Computed values

With r2SCAN+SOC, we obtain for In₅GaS₈ in I-4 (under 6 GPa) a DOS within ~0.4 eV of E_F of 0.181 states/eV per atom.
With r2SCAN+rVV10, we obtain for PtC₈H₁₂S₄ in P-1 a centre of gravity of the occupied S 3p states with respect to the top of the valence band of -3.70 eV.
With HSE06, we obtain for tritin tetraoxide (Sn₃O₄) in P2₁/c a calculated bandgap energy of 2.5 eV. As measured, Sn3O4 (P21/c) has a band gap of 2.46 eV (powder, nanostructure, UV-vis diffuse reflectance).
With r2SCAN+rVV10, we obtain for a free-standing 2D crystal of LiCrBr₄ in P2/m (3-layer slab) a ⟨d_NN⟩ of 2.531 Å, a thickness d from the bottommost to the topmost atom of 15.04 Å and a mean interlayer distance of 6.071 Å.
Calculations on a-N₂₇Ni₅₄Zr₁₉ with r²SCAN (remark: a learned potential made the glass; the alloy has partly unmixed) yield a harmonic specific heat at 500 K of 0.443 J/(g K) and a harmonic specific heat at 600 K of 0.451 J/(g K).
With HSE06+D3, we obtain for KBeAs in P4/nmm a net spin moment of 0.0 μB/atom.
With r²SCAN, we obtain for GeOS in I212121 a net spin moment of 0.0 μB/atom.
With r2SCAN with HSE06 band edges, we obtain for CoAl on AlN(0001) (remark: this method failed its lab check) an electron injection barrier of 2.43 eV and a hole injection barrier of 3.18 eV.
Calculations on the O vacancy (V_O) in MgZn₇O₈ in P3m1 (Wyckoff position 1b at (1/3, 2/3, 0.88), growth conditions that minimize the defect formation energy) with r2SCAN with HSE06 band edges (remark: further charges may be stable) yield a formation energy (charge +2, Fermi level at VBM) of -2.43 eV, a formation energy (charge +1, Fermi level at VBM) of -0.59 eV and a formation energy (charge 0, Fermi level at VBM) of 0.79 eV.
With PET-OMat-S+D3(BJ) (machine-learned potential), we obtain for GeBiTe₃ in R-3 (uniaxial strain ∥ [1-100]: +4.5%, transverse dimensions constant) a lowest optical phonon frequency at Γ (imaginary shown as negative) of 24.73 cm⁻¹.
With PBEsol, we obtain for Ba₃InS₄Cl in I4/mcm a calculated bandgap energy of 2.7 eV.
Calculations on Hf2AsPS2 in Imm2 with r²SCAN yield a Fermi-level density of states g(E_F) in the presence of SOC of 0.14 per eV per atom.
Calculations on PuPtP in P6₃/mmc with r²SCAN yield a max. atomic moment of 4.89 μB, a μ_0M of 0.00 T, a magnitude of the spin polarization at the Fermi level of 0.00 % and an energy advantage of parallel spin alignment over the best alternative arrangement of -6 meV per magnetic atom.
With r²SCAN, we obtain for Rh2AuAl3 in P4/mmm a 11 component of the elastic stiffness tensor in Voigt notation of 291 GPa, a 12 component of the elastic stiffness tensor in Voigt notation of 132 GPa, a 13 component of the elastic stiffness tensor in Voigt notation of 149 GPa, a 33 component of the elastic stiffness tensor in Voigt notation of 221 GPa, a 44 component of the elastic stiffness tensor in Voigt notation of 83.4 GPa and a 66 component of the elastic stiffness tensor in Voigt notation of 91.1 GPa.
Calculations on Re₄Al₃(107) in I4/mmm with r²SCAN yield a WF of 4.7 eV.
Calculations on Lu₇Ni₂Te₂ in Imm2 with r²SCAN yield a bulk resistivity times mean free path along the axis where the product is largest of 134 ×10⁻¹⁶ Ω m² and a spin polarization of the current of 9 %.
Calculations on NbAtCl₃ in Immm with r2SCAN+rVV10 yield a m_h* along a of 2.6 m_e.
Calculations on Ag₄MgPd₃O₈ in C2/m with r²SCAN yield a bulk resistivity times mean free path along the axis where the product is largest of 54.6 ×10⁻¹⁶ Ω m² and a spin polarization of the current of -19 %.
With r²SCAN, we obtain for TaRuP in P-62m an enthalpy of formation of -0.8 eV atom⁻¹.
With r²SCAN, we obtain for zinc-blende BP in F-43m a thermal expansion contribution to the band gap temperature coefficient at 300 K of 0.01 meV/K, a ΔE_g from zero-point lattice expansion of 12 meV and a thermal expansion (TE) correction to the static-lattice bandgap at 300 K of 14 meV.
Calculations on B19′ NiTi(100) (thickness t = 11.3 Å) with r²SCAN yield a WF of 3.1 eV.
Calculations on C15 CsBi₂ with r²SCAN yield a ρ of 7.81 g/cm3, a cohesive energy of the solid of 2.10 eV atom⁻¹ and a DOS at E_F of 0.44 per eV per atom.
Calculations on CaCoAgGe in P4/nmm with r²SCAN yield a zz component of the Ca electric-field-gradient tensor in its principal axis system of -1.50 ×10²¹ V/m², a calcium electric field gradient (EFG) asymmetry parameter of 0.00, a Ca NQCC (absolute value) of 1.48 MHz, a highest Ca NQR frequency of 0.317 MHz, a zz component of the Co electric-field-gradient tensor in its principal axis system of -1.57 ×10²¹ V/m² and a cobalt electric field gradient (EFG) asymmetry parameter of 0.00.
Calculations on NaPu₂F₈ in P-1 with r2SCAN+U yield a V/N of 14 A^3/atom.